KMn2AsSe (space group I4mm) by DFT-r2SCAN → calculated VBM–CBM gap 0.94 eV
rocksalt PbTe (space group Fm-3m) by PBE0@PBE → calculated VBM–CBM gap 1.59 eV; vs measured: band gap 0.29 eV (NaCl type, at L)
Tl2HfF6 (thallium hafnium fluoride) (space group C2/c) by an optimally tuned hybrid with spin-orbit coupling → calculated VBM–CBM gap 6.02 eV
Tm2Ir2H3 (thulium iridium hydride) (space group Im-3m) by DFT-r2SCAN (remark: 4f levels left out) → calculated VBM–CBM gap 0.00 eV
Li2MnCl4 (space group Fd-3m) by r2SCAN+rVV10 → calculated VBM–CBM gap 4.02 eV
Ag5Au3Hg4P8 (silver gold mercury phosphide) (space group P2/m) by DFT-HSE06 → calculated VBM–CBM gap 0.35 eV
rocksalt LiI by PBEsol+SOC → calculated VBM–CBM gap 3.97 eV; vs measured: band gap 6.1 eV (NaCl structure)
LuZn3GaO6 (lutetium zinc gallium oxide) (space group R3m) by DFT-HSE06 → calculated VBM–CBM gap 3.27 eV
BaMg2Sb2 (barium magnesium antimonide) (space group P-3m1), at p = 1.5 GPa by LAK → calculated VBM–CBM gap 1.27 eV
NaLiCl2 (space group P4/mmm) by DFT-HSE06 → calculated VBM–CBM gap 7.03 eV
Al2PSb (space group P3m1) by DFT-PBEsol → calculated VBM–CBM gap 0.23 eV
MgTeO3 (space group R-3) by DD-r2SCANH with spin-orbit coupling → calculated VBM–CBM gap 6.00 eV
zincite (ZnO), +3% isotropic strain within the (0001) plane by BLYP → calculated VBM–CBM gap 0.80 eV; vs measured: unstrained ZnO (hexagonal, P63mc): band gap 3.35 eV
Rb3ScCl6 (rubidium scandium chloride) (space group Fm-3m) by DFT-HSE06 → calculated VBM–CBM gap 5.75 eV
NbCrP (niobium chromium phosphide) (space group Pnma) by DFT-PBE → calculated VBM–CBM gap 0.00 eV
ε-TiH2, at p = 7.5 GPa by DFT-PBE → calculated VBM–CBM gap 0.00 eV; vs measured: TiH2 (Fm-3m) at ambient pressure: band gap 0 eV (metallic, no gap)
NbOCl2 (space group Pmn21) by r2SCAN+rVV10 → calculated VBM–CBM gap 1.10 eV
Sr2GaAsO6 (space group R-3) by DFT-r2SCAN → calculated VBM–CBM gap 0.98 eV
CdAs2 (space group I4122), at 1.5 GPa by HSE06@PBE → calculated VBM–CBM gap 0.91 eV; vs measured: CdAs2 (I4122) at ambient pressure: band gap 1.0 eV (298 K)
Re2Se3S (space group Imm2) by DFT-HSE06 → calculated VBM–CBM gap 1.02 eV
NiMnO3 (nickel manganese oxide) (space group Cmcm) by r2SCAN+rVV10 → calculated VBM–CBM gap 0.00 eV; vs measured: NiMnO3 (rhombohedral, R-3): band gap 2.2 eV (nanostructure, UV-visible absorption)
ZnZrO3 (space group R3c) by DFT-r2SCAN → calculated VBM–CBM gap 4.38 eV
FeCoNi intermetallic (space group I4mm) by DFT (LDA) → calculated VBM–CBM gap 0.00 eV
rock-salt RbCl (space group Fm-3m) by HSE06@PBE → calculated VBM–CBM gap 6.33 eV; vs measured: band gap 8.3 eV